Simulation summary

Q: What does HSE06 give for black dioptase (CuSiO3) [R-3]?
A: The calculated energy gap is 4.31 eV.
When it is measured, the band gap is 3.52 eV (dehydrated dioptase, powder, 300 K, UV-VIS reflectance).